Computed values

## glassy Al₂O₃-La₂O₃-Nb₂O₅ (molar ratio 61:27:12)
r2SCAN+rVV10 results
remark: a learned potential made the glass
electronic dielectric constant: 3.54
static relative permittivity: 15.8

## BaCo2B2 in I4/mmm
r2SCAN meta-GGA results
ε2 at 3 eV excluding the intraband (Drude) term: 9.5
ε2 at 5 eV excluding the intraband (Drude) term: 5.2

## SrMg₃TiN₄ in I4₁/a, #88, Mg antisite on the Sr site
r2SCAN with HSE06 band edges results
number of singly occupied orbitals in the +1 charge state: 1
number of singly occupied orbitals in the 0 charge state: 0.00
number of singly occupied orbitals in the -1 charge state: 1

## Ni4PdPt3 in I4/mmm
PBEsol+DMFT results
largest long-lived d-shell local moment in the paramagnetic state: 0.373 μ_B
largest instantaneous d-shell moment m_inst: 1.066 μ_B
quasiparticle mass enhancement factor m*/mb: 1.796

## HgCd₄Se₂Te₃ in R3m, #160
SevenNet-0 (machine-learned potential) results
atomic volume: 33.9 Å3/atom

## Al₂O₃ (aluminum oxide) in R3̄, #148
r2SCAN meta-GGA results
ΔE_hull: 79 meV per atom
cohesion energy: 6.37 eV atom⁻¹
ρ_calc: 3.79 g/cm³
experiment: Al2O3 (phase not stated): cohesive energy 734.05 kcal/mol (enthalpy of atomisation at 298.15 K), density 3.97 g/cm³ (298 K, fibers)

## α-quartz silica, defect pair of As on the Si site and an O self-interstitial
HSE06 hybrid DFT results
remark: the host may rearrange around As_Si–O_i(-3); As_Si–O_i(-3) may not be converged
defect magnetic moment μ in the q = -3 state: 0 μ_B

## α-As2Te3 in C2/m, Sn on As's site, site 4i at 0.29 0 0.86
r2SCAN+rVV10 with HSE06 band edges results
donor level (0/1+) above Ev: 0.39 eV
donor level (0/1+) below Ec: 0.37 eV
acceptor level (1−/0) above Ev: 0.46 eV
acceptor level (1−/0) below Ec: 0.30 eV

## Sr₃GaN₃ in P6₃/m, #176
r2SCAN meta-GGA results
Bader partial charge averaged over Sr sites: 1.44 e
Bader partial charge averaged over Ga sites: 1.09 e
Bader partial charge averaged over N sites: -1.80 e

## Fr₂AgAsI₆ in Fm3̄m, #225
r2SCAN+rVV10 results
density of states effective mass for electrons: 0.47 m0
effective density of states for electrons at T = 300 K: 8e+18 cm⁻³
ΔE to next CB: 2.44 eV
effective mass of holes: 0.35 m0
mh* (DOS): 1.0 m0
effective density of states in the valence band at 300 K: 2.7e+19 cm⁻³

## Cs₂Sn₂S₃ in C2/c, #15
r2SCAN+rVV10 results
ρ_calc: 3.83 g/cm³
cohesion energy: 3.48 eV atom⁻¹

## PrZn₃P₃ in P6₃/mmc, #194, pair of Pr_Zn and Zn_Pr antisite defects, charge: 0
r2SCAN meta-GGA results
formation energy of a close antisite pair: 2.03 eV

## ZrSSe in P21/m, +1.5% biaxial strain in the (100) plane
PET-OMAD-S+D3(BJ) (machine-learned potential) results
atomic volume: 22.1 Å3/atom

## BaV8O21 in P-1
r2SCAN+U results
B0: 69 GPa

## Sr2CdO3 in Cmcm, (001) surface
r2SCAN meta-GGA results
surface ionization potential (IP): 4.15 eV

## Ba2GeO4 in I4/mmm, -1% uniaxial strain along [001]
HSE06 hybrid DFT results
wavenumber of the lowest-lying optical phonon at the Brillouin zone centre (negative if imaginary): 103.4 1/cm

## La2Cu6P3 in P-62m
r2SCAN meta-GGA results
average Bader volume of La: 20.5 Å³
average Bader volume of Cu: 13.5 Å³
average Bader volume of P: 19.5 Å³

## Pb₂O₃ (lead sesquioxide) in R3̄, #148
r2SCAN meta-GGA results
static k value: 12.8
experiment: Pb2O3 (P21/c): static permittivity 15 (powder, 300 K, dielectric measurement)

## Ca₃Ag₂Au₄ in C2/m, #12
r2SCAN meta-GGA results
ε2 at 3 eV excluding the intraband (Drude) term: 5.4
ε2 at 5 eV excluding the intraband (Drude) term: 4.5

## glassy B₀.₁C₀.₆₄H₀.₂₆ (mass density 2.076 g cm⁻³)
r2SCAN+rVV10 results
remark: a learned potential made the glass; this method failed its lab check; its conductivities tend to be low
κAF(300 K): 1.43 W/mK
thermal diffusivity α at 300 K: 0.754 mm²/s

## Fe2Zr3Si4 in C2/m, (010) surface, 5.8 Å film
HISS results
calculated band gap Eg: 0.00 eV

## BaSc2Bi2 in I4/mmm
r2SCAN+rVV10 results
elastic stiffness constant C11: 70.0 GPa
elastic stiffness constant C12: 28.3 GPa
elastic stiffness constant C13: 26.1 GPa
elastic stiffness constant C33: 61.5 GPa
elastic stiffness constant C44: 18.5 GPa
elastic stiffness constant C66: 17.4 GPa

## RhSn₂ contact to Si (111)
r2SCAN meta-GGA results
interface energy per unit area: 0.57 J/m^2

## DyRuB₂ in Pnma, #62
r2SCAN meta-GGA results
atomic volume: 12.3 Å3/atom